First-principles data

Crystal	Symmetry	Case	Theory	Result	experiment
ZnO2	Pa-3	+0.5% biaxial strain in the (110) plane	GGA-PBEsol	lowest zone-centre optic mode frequency (negative when imaginary) 126.0 cm^-1; relative permittivity ε$_r$ (electronic contribution, averaged over directions) 4.243; directionally averaged long-wavelength refractive index 2.060	-
Ba$_2$Pt$_6$SiP	R-3m, rhombohedral	-	r²SCAN	ρλ along the worst axis 50.0 ×10⁻¹⁶ Ω m²	-
Co$_2$AuSn$_4$ intermetallic	R-3m, rhombohedral	-	r²SCAN	cobalt electric field gradient (V$_{zz}$) -1.18 ×10²¹ V/m²; EFG asymmetry (Co) 0.00; absolute value of the nuclear quadrupole coupling constant of cobalt 12.0 MHz; maximum cobalt nuclear quadrupole resonance (NQR) frequency 2.56 MHz	-
spinel magnesium thiochromite(100)	-	-	r²SCAN	E$_{surf}$ 0.8 J m-2	-
Co$_4$PdPt$_3$ intermetallic	Cm, monoclinic	+2.25% shear, axes [100] and [010]	r²SCAN	total magnetic moment per atom 1.2 μB per atom	-
HgCd4Te5	I-4	-	HSE	calculated E$_{gap}$ 1.2 eV	HgCd4Te5 (alloy, F-43m): band gap = 1.05 eV (300 K, optical transmission)
ScMnPd$_{14}$ intermetallic	P4/mmm, tetragonal	-	r²SCAN	heat of formation -0.3 eV atom⁻¹	-
K$_2$AuPuO$_6$ (potassium gold plutonium oxide)	I4/mmm, tetragonal	-	r²SCAN	energy above the ground-state hull 41 meV atom⁻¹; cohesive energy of the solid 4.32 eV atom⁻¹; crystal density 6.60 g/cm^3; formation energy E$_f$ calculated with spin–orbit coupling (SOC) -1.846 eV atom⁻¹	-
Ca$_4$CmO(BO$_3$)$_3$	Cm, monoclinic	-	r2SCAN shifted to the HSE06 gap	long-wavelength refractive index 1.73; high-frequency dielectric constant 2.98; real part of the complex refractive index at 589 nm 1.74; optical birefringence (λ → ∞) 0.023; birefringence (λ = 589 nm) 0.023; constringence 58	-
La$_3$Cu$_2$Si$_4$ (lanthanum copper silicide)	C2/m, monoclinic	-	r²SCAN	mean interband ε″ (800–2500 nm) 30	-
NiSb2 on AlGaN2(10-10)	-	-	r²SCAN	interfacial energy γ 1.90 J m-2	-
SrCeAgSe$_3$ (strontium cerium silver selenide)	Cmcm, orthorhombic	-	r2SCAN+rVV10	volume per atom 27 Å^3/atom	-